Calculated properties

With LDA, we obtain for AsS2 (C2/m) a cell volume per atom of 19.7 Å3/atom.
In experiments on unstrained Si (Ia-3), the volume is 18.26 Å³/atom (diffraction). Calculations on Si-III ((001)-plane biaxial strain: -2.4%) with vdW-DF2 yield a cell volume per atom of 19.0 Å3/atom.
Calculations on PbSnTeSe (Cm) with r2SCAN+rVV10 yield a cell volume per atom of 30.9 Å3/atom.
Experiment gives Mo3Pt (Pm-3n) a volume of 15.50 Å³/atom (diffraction). With MACE-MPA-0 (machine-learned potential), we obtain for Cr3Si-type Mo3Pt a cell volume per atom of 15.7 Å3/atom.
With r2SCANh, we obtain for V3GaO8 (Cm) (-1.2% uniaxial strain along [010]) a cell volume per atom of 11.2 Å3/atom.
Calculations on CsTbBeSe3 (Cmcm) with r²SCAN yield a cell volume per atom of 29.5 Å3/atom.
With r²SCAN, we obtain for LaZn2Ga (P6_3/mmc) a cell volume per atom of 20.9 Å3/atom.
With r²SCAN, we obtain for HfTiRhIr (F-43m) a cell volume per atom of 16.1 Å3/atom.
With r²SCAN, we obtain for Zr2NbIr (P4/mmm) a cell volume per atom of 18.6 Å3/atom.
Calculations on Cs3CeSc2Te6 (C2/m) with r2SCAN+rVV10 yield a cell volume per atom of 37.7 Å3/atom.
Calculations on LuYO2(O2) (P3m1) with HSE06 yield a cell volume per atom of 13.2 Å3/atom.
Calculations on CsTl2MoBr6 (P21/c) with r2SCAN+U+rVV10 yield a cell volume per atom of 34.8 Å3/atom.
Calculations on LiSr2CuO4 (P4/mmm) with vdW-DF2 yield a cell volume per atom of 14.1 Å3/atom.
With r²SCAN, we obtain for Ca4Ni3Zn (Pmm2) a cell volume per atom of 22.9 Å3/atom.
Calculations on Na2MgSi (F-43m) with HSE06+D3 yield a cell volume per atom of 19.1 Å3/atom.
Calculations on Zr3Ti3Sn2Si (P-62m) with mBEEF yield a cell volume per atom of 19.5 Å3/atom.
When TlBiP2S6 (P21) is measured, the volume is 23.81 Å³/atom (273 K, diffraction). Calculations on TlBiP2S6 (P21) with r2SCAN+rVV10 yield a cell volume per atom of 23.8 Å3/atom.
Calculations on Pd2PtSn (P4/mmm) with r²SCAN yield a cell volume per atom of 16.1 Å3/atom.
With r²SCAN, we obtain for YZr2N3 (P-3m1) a cell volume per atom of 12.8 Å3/atom.
With r²SCAN, we obtain for BaAu2Ga2 (P4/nmm) a cell volume per atom of 22.9 Å3/atom.
Calculations on NiSeTe (P2_13) (at a pressure of 2.5 GPa) with PET-OMat-S (machine-learned potential) yield a cell volume per atom of 19.0 Å3/atom.
With LDA, we obtain for CoNiAgCu (Pmm2) (uniaxial strain ε = +1% along [001]) a cell volume per atom of 11.9 Å3/atom.
With r²SCAN, we obtain for Ti4MoNi3 (P4/mmm) a cell volume per atom of 13.9 Å3/atom.
With OFR2, we obtain for LaRh2Si2N (I4/mmm) ((100)-plane biaxial strain: +3%) a cell volume per atom of 16.2 Å3/atom.
Calculations on C10H2F2O2S2 (C2/c) with r2SCAN+D3(BJ) yield a cell volume per atom of 12.9 Å3/atom.
Calculations on Ca3Pt8Sb (R3m) with r²SCAN yield a cell volume per atom of 18.8 Å3/atom.
Calculations on Ta3Re2C (P4_132) with r²SCAN yield a cell volume per atom of 14.8 Å3/atom.
With r2SCAN+rVV10, we obtain for Mg5ZnTe6 (P-31m) (uniaxial strain ε = +1% along [0001]) a cell volume per atom of 25.7 Å3/atom.
With r²SCAN, we obtain for Np2Cr2C3 (C2/m) a cell volume per atom of 12.7 Å3/atom.
With HSE06, we obtain for Ga2TaSbO8 (Cmmm) (at 9 GPa) a cell volume per atom of 10.4 Å3/atom.
Calculations on Nb2NiAl3 (R-3m) with LDA yield a cell volume per atom of 14.3 Å3/atom.
Experiment gives C4H8N10O8 (P-1) a volume of 9.79 Å³/atom (296 K, diffraction). With rVV10, we obtain for C4H8N10O8 (P-1) a cell volume per atom of 9.7 Å3/atom.